{"formula": "tetragonal MgCdHg2Te4", "sg": "P-42m", "xc": "HSE06 hybrid DFT", "calculated E_g [eV]": 1.1}
{"formula": "triclinic FrCs3H4O4", "sg": "P1", "case": "P1 ordering, 50% unlike pairs", "xc": "HSE06 hybrid DFT", "calculated E_g [eV]": 4.9}
{"formula": "Sr5FeTi4O15", "sg": "C2/m", "xc": "HSE06 hybrid DFT", "calculated E_g [eV]": 1.8}
{"formula": "Na2InYI6", "sg": "R3", "xc": "HSE06 hybrid DFT", "calculated E_g [eV]": 3.4}
{"formula": "Li3UTe4", "sg": "P2/c", "xc": "HSE06 hybrid DFT", "calculated E_g [eV]": 0.8}
{"formula": "Ag2Zn3", "sg": "P-3m1", "xc": "SOGGA", "calculated E_g [eV]": 0.0}
{"formula": "orthorhombic Fe2WO6", "sg": "Pnnm", "xc": "HSE06 hybrid DFT", "calculated E_g [eV]": 3.2}
{"formula": "tetragonal Ta5Si3", "sg": "I4/mcm", "case": "same cell size and shape as Pu5Si3", "xc": "LDA (VWN)", "calculated E_g [eV]": 0.0, "observed": "unstrained Ta5Si3 (hexagonal, P63/mcm): band gap 0 eV (metallic, no gap)"}
{"formula": "orthorhombic RbLiY2Se4", "sg": "Cmcm", "xc": "HSE06 hybrid DFT", "calculated E_g [eV]": 2.4}
{"formula": "AgGaSe2O8", "sg": "C2/m", "xc": "DD-PBE0", "calculated E_g [eV]": 4.4}
{"formula": "tetragonal SiGeS4", "sg": "I-4", "case": "under biaxial strain of -3% in the (100) plane", "xc": "HSE06 hybrid DFT", "calculated E_g [eV]": 3.6}
{"formula": "chalcopyrite LiGaTe2", "sg": "I-42d", "case": "at the r2SCAN+rVV10 geometry", "xc": "B3LYP", "calculated E_g [eV]": 2.9, "observed": "band gap 2.41 eV"}